With r2SCAN, we obtain for SrIrAs2 [Cmcm] an average atomic basin volume of strontium from Bader analysis of 18.4 Å^3, an average atomic basin volume of iridium from Bader analysis of 22.0 Å^3 and an average atomic basin volume of arsenic from Bader analysis of 22.6 Å^3.
With r2SCAN+rVV10, we obtain for LaAlOx glass (La:Al = 90:10) (remark: a learned potential made the glass) an average Born effective charge of Al of 2.62 e, an average Born effective charge of La of 4.03 e and an average Born effective charge of O of -2.59 e.
With HSE06+D3, we obtain for cubic Laves phase HfCo2 a spin moment at the Hf site of 0.47 Bohr magnetons and a spin moment at the Co site of 1.63 Bohr magnetons.
Calculations on the (010) face of Sm2Ni2In [Cmmm, no. 65] with RPBE yield a RPBE adsorption energy of C of 2.47 eV.
Calculations on NiAlGe [P4/nmm, no. 129] with r2SCAN yield an absolute value of the nuclear quadrupole coupling constant of aluminum of 5.03 MHz, a highest Al NQR frequency of 1.51 MHz, an EFG V_zz (Ge) of -7.39 ×10²¹ V/m², an EFG asymmetry parameter η at the Ge site of 0.00, an absolute value of the nuclear quadrupole coupling constant of germanium of 35.0 MHz and a highest Ge NQR frequency of 5.84 MHz.
Calculations on a neutral Ga interstitial in Ca2AuGa [Fm-3m, no. 225] (32-atom cell, from the pure elements) with r2SCAN yield an E_f of 0.73 eV.
Calculations on Na2MoO2F4 [P21/c, no. 14] with r2SCAN yield a max. phonon frequency of 1023 cm⁻¹, a frequency of the highest longitudinal optical (LO) mode at the Γ point of 1023 cm⁻¹, a mean vibrational frequency of 302 cm⁻¹, a Debye temperature from the mean phonon frequency of 579 K, a maximum phonon gap of 308 cm⁻¹ and a zero-point vibrational energy of 56.1 meV atom⁻¹.
Calculations on InGa2BSb4 [Pm, no. 6] (+3% biaxial strain in the (001) plane) with HSE06 yield a calculated E_g of 0.00 eV.
With r2SCAN0, we obtain for cesium aluminate (CsAlO2) [Cmce, no. 64] (remark: without LO-TO splitting) a highest-frequency Γ mode without LO–TO splitting of 965 cm⁻¹.
Calculations on Ag4Zn2InGa [Cmmm, no. 65] (+1.5% uniaxial strain along [001], other dimensions held) with r2SCAN yield a lowest Γ-point phonon frequency excluding acoustic modes (imaginary reported as negative) of 19.40 cm⁻¹.
With r2SCAN with hybrid band edges, we obtain for amorphous Ba0.5Zr0.5O1.29N0.14 on 4H-SiC (remark: a learned potential made the glass; this method failed a lab check: barrier for electrons) a CBM of Ba0.5Zr0.5O1.29N0.14 relative to 4H-SiC of 0.307 eV.
With r2SCAN, we obtain for Ta5Cr [P4/mmm] a calculated E_g of 0.00 eV.
Calculations on Si on Al's site in Cu2InAlTe4 [I-42m] with r2SCAN+rVV10 with HSE06 band edges yield a donor level (+/0) above E_v of 1.14 eV, a donor level (+/0) below E_c of 0.05 eV, an acceptor level (0/-) above E_v of 1.17 eV and an acceptor level (0/-) below E_c of 0.02 eV.
With PBEsol, we obtain for Te substituting for Si in 3C-silicon carbide [F-43m, no. 216] (1 in 16) a ΔE_sub of 6.32 eV.
With r2SCAN, we obtain for arsenic pentaselenide (As2Se5) [P-1, no. 2] a volume of 32.4 Å3/atom.
With r2SCAN, we obtain for VNi2Pt [I4/mmm, no. 139] a ⟨q_Bader⟩(V) of 1.27 e, a ⟨q_Bader⟩(Ni) of -0.11 e and a ⟨q_Bader⟩(Pt) of -1.04 e.
Calculations on CaReO4 [Cmcm] with r2SCAN yield a ΔE_f of -2.36 eV atom⁻¹.
With r2SCAN+rVV10, we obtain for CsInSnBr4 [I4mm] an EFG V_zz (Cs) of -3.36 ×10²¹ V/m², an EFG asymmetry parameter η at the Cs site of 0.00, an absolute value of the nuclear quadrupole coupling constant of cesium of 0.279 MHz, a highest Cs NQR frequency of 0.060 MHz, an EFG V_zz (In) of -13.2 ×10²¹ V/m² and an EFG asymmetry parameter η at the In site of 0.00.
With r2SCAN, we obtain for face-centered cubic elemental silver a volume of 17.3 Å3/atom. As measured, it has a volume of 17.05 Å³/atom (293 K, diffraction).
With r2SCAN+U+rVV10, we obtain for SrCa2MnCl8 [P2/m, no. 10] a paramagnetic Curie–Weiss temperature of -1.1 K.
Calculations on IrPtZnGa [F-43m, no. 216] with r2SCAN yield a density of states at the Fermi energy including spin-orbit interaction of 0.43 per eV per atom.
Calculations on Au3Ga2Sn [Pmma, no. 51] with r2SCAN yield a reflectance (λ = 450 nm) of 69 %, a reflectance (λ = 550 nm) of 70 %, a reflectance (λ = 633 nm) of 68 % and a reflectance (λ = 650 nm) of 69 %.
With r2SCAN, we obtain for NaMg4Os2H13 [P63/mmc, no. 194] an ab-plane hole mass of 7.7 m₀.
Calculations on LaSn2Te4 [Cmcm] with r2SCAN+rVV10 yield an electronic DOS at the Fermi energy of 0.47 per eV per atom.